DFT results

BaSn (space group Cmcm, no. 63) | GGA-PBEsol | bulk modulus 32 GPa
CeIr2Pt2B4 (space group P-4, no. 81) | r²SCAN | density 13.18 g/cm³ | cohesive energy 6.61 eV/atom
KSc(SO4)2 (space group P-3) | r²SCAN | electronic permittivity 2.64
FeF2 (space group P42/mnm) | GGA-PBEsol (remark: doubtful) | calculated smallest direct gap 0.189 eV
Pt4Zn3Ge5 (space group P-43m, no. 215) | phonons alone in PBEsol, at 300 K | mean free path of electrons at 300 K 4.7 nm
clinocervantite (SbO2), (001)-oriented surface, 3.9 Å thin film | GGA-PBEsol | mean distance to the nearest neighbour 1.942 Å | distance between the film's outermost nuclei 2.438 Å | shortest distance between two atoms 1.899 Å
Zr3NiGe3 (space group C2/m) | GGA-PBE | formation energy -0.80 eV per atom
CdTe, biaxially strained by +2.4% in the (001) plane | r²SCAN | mean electron effective mass 0.09 electron masses [measured: unstrained CdTe (zincblende, F-43m): electron mass 0.11 m_e (300 K)]
beta-MgPd3, cell parameters taken from TiPd3 | LDA | density of states within about 0.2 eV of the Fermi level 0.938 states/eV per atom | mean Fermi velocity 3.420 10⁵ m/s
ZrCuSiAs (space group P4/nmm) | PBEsol with the coupling to phonons | Sommerfeld coefficient γ 1.78 mJ/(mol K²)
NaLi2BiO4 (space group Cmmm, no. 65) | PBEsol, with polar phonons by Feynman's polaron | mass of the electrons' large polaron 0.614 mₑ
Ti6AlInC2 (space group Fm-3m, no. 225) | GGA-PBEsol | volume 14.5 Å³ per atom
Ta2TcSbS6 (space group C2/m) | optB86b-vdW | formation energy -0.95 eV per atom
ordered Zr0.5Ti0.5S2 (space group P2/m, no. 10) | r²SCAN | electronic permittivity 10.21 | lowest optical vibration at Γ -20 cm⁻¹ | highest vibration at Γ, with the longitudinal shift 367 cm⁻¹
CaMgGa6B2 (space group P3m1, no. 156) | r²SCAN | formation energy -0.01 eV per atom
VTaCO (space group P-6m2, no. 187) | GGA-PBEsol | formation energy -0.87 eV per atom
CsBaCo2O6 (space group P4/nmm, no. 129) | r²SCAN | density 6.19 g/cm³ | energy above competing phases 381 meV/atom | cohesive energy 4.21 eV/atom | states at Fermi level 0.58 per eV per atom
B1 ScP | r²SCAN | volume 18.8 Å³ per atom [measured: volume 18.74 Å³/atom (diffraction)]
Na2CaSb2 (space group P4/mbm, no. 127) | r2SCAN+rVV10 | net magnetic moment 0.00 μB per atom
Na2Ge3O6 (space group R-3, no. 148) | r²SCAN | net magnetic moment 0.00 μB per atom
TaMoN2 (space group Imm2, no. 44) | SevenNet-0 (machine-learned potential) | volume 10.8 Å³ per atom
PbSb2O6-type CaSb2O6 | r2SCAN+rVV10 (remark: without LO-TO splitting) | highest zone-center phonon frequency 671 cm⁻¹
LaCdGa (space group P-6m2) | SevenNet-0 (machine-learned potential) | elastic constant C11 51.95 GPa | elastic constant C12 78.08 GPa | elastic constant C13 40.95 GPa | elastic constant C33 41.19 GPa | elastic constant C44 12.81 GPa
CaUO4 (space group R-3m, no. 166) | GGA-PBE | calculated band gap 2.15 eV
LiAgCuO2 (space group C2/m, no. 12) | r²SCAN | density 6.37 g/cm³ | energy above competing phases 26 meV/atom | cohesive energy 3.80 eV/atom
PbPa2ZrO8 (space group I-4, no. 82) | r²SCAN | formation energy -3.35 eV per atom
PbIn3F5 (space group R32, no. 155) | optB86b-vdW | density 6.73 g/cm³
KNaSeS (space group P63mc) | HSE | calculated band gap 1.86 eV
xenotime YPO4 (space group I41/amd, no. 141) | the Bethe-Salpeter equation (on r2SCAN's bands) | binding energy of the lowest singlet exciton by the Bethe-Salpeter equation 1.243 eV | height of the first bright exciton above the lowest singlet 134 meV | total oscillator strength of the first bright exciton 6.39 per nm³ | height of the lowest singlet exciton above the lowest triplet 121.4 meV
LiAsF6 (space group R-3, no. 148) | GGA-PBEsol | formation energy -2.41 eV per atom
LaTa2Si2C (space group P4/mmm, no. 123) | r²SCAN | bulk modulus 163 GPa
α-Ti, biaxially strained by -3.6% in the (0001) plane | GGA-PBEsol | lowest optical phonon at the zone centre (negative if imaginary) 112.2 cm⁻¹ | resistivity from phonons at 300 K (in the basal plane) 54.88 μΩ cm | resistivity from phonons at 300 K (along c) 43.02 μΩ cm | electron-phonon coupling constant λ 0.595 | electrons' mean free path at 300 K 2.735 nm [measured: unstrained Ti (hcp, P63/mmc): electron–phonon coupling constant 0.38; unstrained Ti (hexagonal, P63/mmc): resistivity 45.4 μΩ cm (single crystal, in the basal plane, 298 K), resistivity 48 μΩ cm (single crystal, along c, 298 K)]